First-principles data

Br1 F3 Rb4 (space group Pm-3m, No. 221)
functional: GGA-PBE
E_form: -2.32 eV per atom

Ac1 Gd1 La2 O6 (space group Pm, No. 6)
functional: r²SCAN
E_form: -3.65 eV per atom

O8 Pb2 Si2 Th1 (space group C2/m, No. 12)
functional: r²SCAN+rVV10
E_form: -2.80 eV per atom

Ca1 Cu1 Mg1 (space group Pnma, No. 62)
functional: r²SCAN+rVV10
E_form: -0.09 eV per atom

NaCdSi (space group P4/nmm)
functional: PET-MAD-S 1.6 (machine-learned potential)
E_form: 0.11 eV per atom

HfO2 (space group Pca21)
functional: SevenNet-l3i5+D3(BJ) (machine-learned potential)
E_form: -3.61 eV per atom
measured: HfO2 (P21/c): formation enthalpy = -1145 kJ/mol (298 K, Barin thermochemical tables)

N1 Na1 Sn1 (space group P6_3mc, No. 186)
functional: LDA
E_form: -0.29 eV per atom

Li3 P2 Zr1 (space group P-3m1, No. 164)
functional: GGA-PBEsol
E_form: -0.89 eV per atom

Hf1 O6 Rb2 U1 (space group P4/mmm, No. 123)
functional: r²SCAN
E_form: -3.08 eV per atom

rock-salt NaBr (space group Fm-3m, No. 225)
functional: r²SCAN0
E_form: -1.87 eV per atom
measured: formation enthalpy = -359.8 kJ/mol (B1, 298 K)

Ag1 In1 Pb2 S4 (space group P2/m, No. 10)
functional: r²SCAN+rVV10
E_form: -0.54 eV per atom

Mg1 Pd2 Y2 (space group P4/mbm, No. 127)
functional: GGA-PBE
E_form: -0.78 eV per atom

O1 Pb1 (space group P4/nmm, No. 129), 2D slab, 1-layer
functional: LDA
remark: doubtful: it includes the strain energy of another functional's geometry
E_form: -1.11 eV per atom

Cs4 Mn1 Pb1 Se4 (space group I222, No. 23)
functional: GGA-PBE
E_form: -0.92 eV per atom

Cr2 Si6 V1 (space group I4/mmm, No. 139)
functional: GGA-PBE
E_form: -0.38 eV per atom

TaBO4 (space group I41/amd)
functional: GGA-PBEsol
E_form: -2.79 eV per atom

N2 Ta1 V1 (space group Pmm2, No. 25)
functional: r²SCAN+SOC
E_form: -1.29 eV per atom

La1 O4 Sb1 (space group Pbcn, No. 60)
functional: r²SCAN
E_form: -2.58 eV per atom

cubic HgF2
functional: r²SCAN+rVV10
E_form: -1.66 eV per atom
measured: formation enthalpy = -422.6 kJ/mol (cubic, 298 K)

Pt6 Rb7 Sb4 (space group R-3m, No. 166)
functional: r²SCAN
E_form: -0.43 eV per atom

r-BS (space group R-3m)
functional: r²SCAN+rVV10
E_form: -0.49 eV per atom

FeGaN2 (space group I-42d)
functional: r²SCAN+rVV10
E_form: -0.39 eV per atom

Au4 P2 S6 (space group P1, No. 1)
functional: optB86b-vdW
E_form: -0.09 eV per atom

Cl1 Se3 Tl1 (space group P2/c, No. 13)
functional: r²SCAN+rVV10
E_form: -0.44 eV per atom